Simulation summary

Compound; Symmetry; System; lab value; Theory; Remark; Result
PdCuSbS₃; P2₁2₁2₁, #19; F substitutional on S, Wyckoff position 4a (0.22, 0.13, 0.91); -; HSE06; -; "trap level Et − Ev (+/0) 0.77 eV; trap depth Ec − Et (+/0) 0.58 eV; trap level Et − Ev (0/−) 0.91 eV; trap depth Ec − Et (0/−) 0.43 eV"
KCuPuBr5; C2/c; -; -; r2SCAN+U; -; net magnetic moment μ 0.62 Bohr magnetons per atom
As2Se3; R-3m; electrons; -; r2SCAN+SOC; The undoped crystal's own electrons and holes change the coefficient by 10 μV/K or more up to 10¹⁸ per cm³ at 600 K and up to 10¹⁹ at 900 K, and the second set's often at heavier doping and lower temperature too. Those values hang on the gap, and on giving electrons and holes the same relaxation time. r2SCAN usually makes a gap too narrow. HSE06 gives these bands a gap of 0.74 eV; "highest power factor normalised by the relaxation time at 300 K with a Seebeck coefficient of magnitude no less than 100 microvolts per K 10 ×10¹⁰ W/(m K² s); highest power factor normalised by the relaxation time at 600 K with a Seebeck coefficient of magnitude no less than 100 microvolts per K 41 ×10¹⁰ W/(m K² s)"
AgNa₂SbCl₆; R3, #146; -; -; r2SCAN+rVV10; -; "average QTAIM charge of Na 0.88 e; average QTAIM charge of Ag 0.65 e; average QTAIM charge of Sb 1.68 e; average QTAIM charge of Cl -0.68 e"
Cd₄OF₆; P4₂/nmc, #137; hole-type charge carriers; -; r2SCAN+SOC; The holes are so heavy that they may hop rather than move in bands, which the calculation assumes; "S at carrier concentration 1e+18 cm⁻³ and T = 600 K 838 μV K⁻¹; S at carrier concentration 1e+19 cm⁻³ and T = 600 K 640 μV K⁻¹; S at carrier concentration 1e+20 cm⁻³ and T = 600 K 442 μV K⁻¹; S at carrier concentration 1e+21 cm⁻³ and T = 600 K 243 μV K⁻¹"
MoLiO₂; R3̄m, #166; for T = 300 K; -; r2SCAN+U; -; "frequency at which the normalised accumulated lattice thermal conductivity reaches 50% 114 1/cm; frequency at which the normalised accumulated lattice thermal conductivity reaches 90% 403 1/cm"
Ga₂BaSiS₆; P1, #1; hole-type charge carriers; -; HSE06+SOC; -; "(PF/τ)_max (300 K) 20 ×10¹⁰ W/(m K² s); (PF/τ)_max (600 K) 28 ×10¹⁰ W/(m K² s); (PF/τ)_max (900 K) 30 ×10¹⁰ W/(m K² s)"
NiMgLa₂; P4/mmm, #123; -; -; r2SCAN; -; "shortest La–Ni distance 3.04 Å; shortest La–Mg distance 3.55 Å"
ZrAg₂BaBr₈; P1̄, #2; -; -; r2SCAN+rVV10; -; "energy above the hull (EAH) 55 meV/atom; cohesive energy 3.59 eV per atom; crystal density 4.80 g/cm3"
CsV3O8; P21/m; -; -; r2SCAN; -; "energy above the hull (EAH) 0.0 meV/atom; cohesive energy 5.66 eV per atom; crystal density 3.89 g/cm3"
CdPdLa; P6̄2m, #189; (101̄0) surface, slab thickness = 19.8 Å; -; r2SCAN+D3(BJ)-ATM+SOC; -; density of states within about 0.2 eV of the Fermi energy 0.717 states/eV per atom
CoMn; Pm3̄m, #221; -; -; r2SCAN; -; "shear elastic modulus 119 GPa; modulus of elasticity in tension 299 GPa"
Cd₂MgS₃; Imm2, #44; Tb substitutional on Cd, growth conditions giving the lowest defect formation energy; -; r2SCAN with HSE06 band edges; -; ΔHf (EF = E_VBM + Eg/2) 0.35 eV
Zr0.75Ti0.25O2; P21/c; random alloy; -; r2SCAN; -; "mixing enthalpy ΔH_mix 22.3 meV/atom; alloy interaction parameter 0.357 eV per shared site; crystal density 5.48 g/cm3; deviation from Vegard's law, (V − V_Vegard)/V_Vegard 1.0 %"
NiCoLaSi₂; I4̄m2, #119; -; -; r2SCAN; -; "imaginary part of the interband dielectric function at 0.5 eV 30; imaginary part of the interband dielectric function at 0.75 eV 28; imaginary part of the interband dielectric function at 1 eV 17; imaginary part of the interband dielectric function at 1.25 eV 14; imaginary part of the interband dielectric function at 1.5 eV 13; imaginary part of the interband dielectric function at 2 eV 12"
NaPbSmO4; P4122; (110) surface; -; r2SCAN; 4f levels left out; VBM depth below vacuum 4.99 eV
GaSr₂; Pnma, #62; -; -; r2SCAN; -; "crystal density 3.78 g/cm3; E_hull (compound itself excluded from the hull) 36 meV/atom; cohesive energy 2.45 eV per atom; electronic density of states at the Fermi level N(EF) 0.50 per eV per atom"
Ru₂SrP₂; I4/mmm, #139; -; -; r2SCAN; -; ħω_ph at 50% of cumulative ρ(77 K) 12 meV
defect chalcopyrite CdGa2S4; I-4; -; hole mass = 0.59 m_e (single crystal, 10 K, analysis of measured exciton spectra); r2SCAN; -; "DOS effective mass md* of the conduction band 0.24 m_0; conduction-band effective DOS at 300 K 3e+18 per cm³; energy offset of the second conduction band from the first 1.16 eV; hole mass 1.3 m_0; hole DOS mass mdh 5.0 m_0; effective density of states in the valence band at 300 K 2.8e+20 per cm³"
La₈P₄S₃; C2/m, #12; -; -; r2SCAN+rVV10; -; volume 28.1 Å³ per atom
CdMgS₂; R3m, #160; neutral Cd vacancy, Cd-rich chemical potentials; -; r2SCAN; -; E_form 4.53 eV
CeSe₂O₆; P2₁/c, #14; -; -; r2SCAN; -; incompressibility 44 GPa
orthorhombic AISe; -; -; -; r2SCAN+rVV10; -; "4d-projected electron count per Ag site in the occupied bands 9.8; Ag 4d-band center vs. VBM (occupied states) -3.16 eV; 5s-projected electron count per In site in the occupied bands 1.0; In 5s-band center vs. VBM (occupied states) -6.32 eV; 5p-projected electron count per In site in the occupied bands 1.6; 4p-projected electron count per Se site in the occupied bands 4.7"
GeSiC₂; P4̄m2, #115; (110) surface; -; r2SCAN+rVV10; -; surface energy γ 2.90 J/m^2